{"compound": "MgZnSiO4", "space_group": "Pnma", "system": "(100) surface", "method": "r2SCAN meta-GGA", "surface ionization energy [eV]": 5.4}
{"compound": "orthorhombic Au1 La1 O1 Se1 (001) surface", "space_group": "Cmme", "system": "terminated by a half-occupied layer of Au, with Se beneath, from the bulk band edges", "method": "HSE06 hybrid DFT", "surface ionization energy [eV]": 6.0}
{"compound": "Mg6ZrO8", "space_group": "Fm-3m", "system": "(100) surface, ending in Mg2ZrO4 over O, from the bulk band edges", "method": "r2SCAN meta-GGA", "surface ionization energy [eV]": 5.3}
{"compound": "CaWO4", "space_group": "I41/amd", "system": "(110) surface, ending in 2 O over CaW, from the bulk band edges", "method": "HSE06 hybrid DFT", "surface ionization energy [eV]": 9.0}
{"compound": "NaCl-type SnSe (100) surface", "method": "r²SCAN+rVV10", "surface ionization energy [eV]": 4.0, "experiment": "SnSe (orthorhombic (GeS-type, Pnma)): surface ionisation energy 4.92 eV ((100) face, XPS secondary cut-off)"}
{"compound": "tetragonal Cs3 F7 Si1 (100) surface", "space_group": "P4/mbm", "method": "r2SCAN meta-GGA", "surface ionization energy [eV]": 6.0}
{"compound": "orthorhombic Ce1 Cl1 Te1 (100) surface", "space_group": "Pnma", "system": "Te-terminated, with Cl beneath, from the bulk band edges", "method": "r²SCAN+rVV10", "surface ionization energy [eV]": 5.7}
{"compound": "tetragonal Cl2 Tl1 (001) surface", "space_group": "I41/a", "system": "Cl-terminated, with Tl beneath, from the bulk band edges", "method": "HSE06 hybrid DFT", "surface ionization energy [eV]": 7.9}
{"compound": "B1 Se1", "system": "two-dimensional structure, bilayer, 0° twist, Se atop Se", "method": "rVV10", "ionization energy [eV]": 5.7}
{"compound": "monoclinic Ba2 Cu2 Hf1 Se5 (31-1) surface", "space_group": "C2/m", "system": "Cu-terminated, with Ba beneath, from the bulk band edges", "method": "r²SCAN+rVV10", "surface ionization energy [eV]": 3.8}
{"compound": "orthorhombic F6 Pb1 Zr1 (111) surface", "space_group": "Cmme", "system": "terminated by a half-occupied layer of F, with F, a half-occupied layer of F and Pb beneath, from the bulk band edges", "method": "HSE06 hybrid DFT", "surface ionization energy [eV]": 9.6}
{"compound": "R-phase BiFeO3 (11-20) surface", "system": "O-terminated, with O and O beneath, from the bulk band edges", "method": "r²SCAN+U", "surface ionization energy [eV]": 6.7}
{"compound": "BiRhO3", "space_group": "Pnma", "system": "(011) surface, ending in half a plane of Rh over O and Bi, from the bulk band edges", "method": "HSE06 hybrid DFT", "surface ionization energy [eV]": 4.9}
{"compound": "alpha-Zr2N2S (01-11) surface", "system": "N-terminated, with Zr beneath, from the bulk band edges", "method": "HSE06 hybrid DFT", "surface ionization energy [eV]": 5.5}
{"compound": "triclinic Ca1 F1 Na1 O10 Si4 Sr1 (110) surface", "space_group": "P-1", "method": "r2SCAN meta-GGA", "surface ionization energy [eV]": 5.2}
{"compound": "Pt3 S4 Se1 Te1", "system": "neutral S monovacancy (V(S)) (site 2 of 2) in a sheet, 36 atoms/cell", "method": "GGA-PBEsol", "remark": "doubtful", "ionization energy [eV]": 5.2}
{"compound": "hexagonal Ga2 S1 Te1", "space_group": "P63mc", "system": "two-dimensional structure, thickness of 4 layers", "method": "r²SCAN+D3(BJ)", "remark": "doubtful", "surface ionization energy [eV]": 3.7}
{"compound": "Ba3Sc2WO9", "space_group": "P-3m1", "system": "(10-10) surface, ending in half a plane of O over BaSc, from the bulk band edges", "method": "r2SCAN meta-GGA", "surface ionization energy [eV]": 6.3}
{"compound": "monoclinic O13 Sr2 Ti6 (100) surface", "space_group": "C2/m", "system": "Sr-terminated, with O beneath, from the bulk band edges", "method": "r²SCAN+U", "surface ionization energy [eV]": 3.3}
{"compound": "scheelite-type SrMoO4 (001) surface", "system": "terminated by 2 O, with SrMo beneath, from the bulk band edges", "method": "HSE06 hybrid DFT", "surface ionization energy [eV]": 8.3}
{"compound": "monoclinic F1 Nb1 O3 Zn1 (001) surface", "space_group": "C2/m", "system": "O-terminated, with O and ZnNbF beneath, from the bulk band edges", "method": "HSE06 hybrid DFT", "surface ionization energy [eV]": 8.0}
{"compound": "tetragonal As4 Cd1 Ge2 Mg1 (001) surface", "space_group": "I-4", "system": "terminated by a half-occupied layer of CdGe, with 2 As beneath, from the bulk band edges", "method": "r²SCAN+rVV10", "surface ionization energy [eV]": 5.0}
{"compound": "monoclinic La1 P2 Sb1 (010) surface", "space_group": "Cm", "system": "7.9 Å thick film", "method": "r2SCAN meta-GGA", "surface ionization energy [eV]": 4.6}
{"compound": "orthorhombic N9 O1 Si5 Y3 (010) surface", "space_group": "Pbcm", "system": "terminated by SiO (out of SiON2), with 2 N beneath, from the bulk band edges", "method": "HSE06 hybrid DFT", "surface ionization energy [eV]": 6.3}
{"compound": "orthorhombic Br3 In1 Mg1 (101) surface", "space_group": "Pnma", "system": "Br-terminated, with In beneath, from the bulk band edges", "method": "r²SCAN+rVV10", "surface ionization energy [eV]": 6.2}
{"compound": "orthorhombic La1 N4 Nb2 O2 Y1 (010) surface", "space_group": "Pmc21", "method": "r2SCAN meta-GGA", "surface ionization energy [eV]": 5.1}
{"compound": "orthorhombic As6 Ca5 Sn2 (010) surface", "space_group": "Pbam", "system": "Ca-terminated, with As beneath, from the bulk band edges", "method": "HSE06 hybrid DFT", "surface ionization energy [eV]": 2.7}
{"compound": "triclinic As2 Cu1 O8 Zn2 (011) surface", "space_group": "P-1", "system": "Zn-terminated, with O beneath, from the bulk band edges", "method": "r2SCAN meta-GGA", "surface ionization energy [eV]": 7.0}
{"compound": "K2SrCu(NO2)6", "space_group": "Fmmm", "system": "(001) surface, ending in 2 O over SrCuN4O4, from the bulk band edges", "method": "HSE06 hybrid DFT", "surface ionization energy [eV]": 6.6}
{"compound": "orthorhombic Ge1 O4 V1 (110) surface", "space_group": "Cmmm", "system": "O-terminated, with Ge beneath, from the bulk band edges", "method": "r²SCAN+U", "surface ionization energy [eV]": 7.7}
{"compound": "Sr2HfGeO6", "space_group": "P4/mmm", "system": "(001) surface, ending in HfO2 over SrO, from the bulk band edges", "method": "r2SCAN meta-GGA", "surface ionization energy [eV]": 5.4}
{"compound": "Hf3PtS8", "system": "sheet", "method": "GGA-PBEsol", "ionization energy [eV]": 6.1}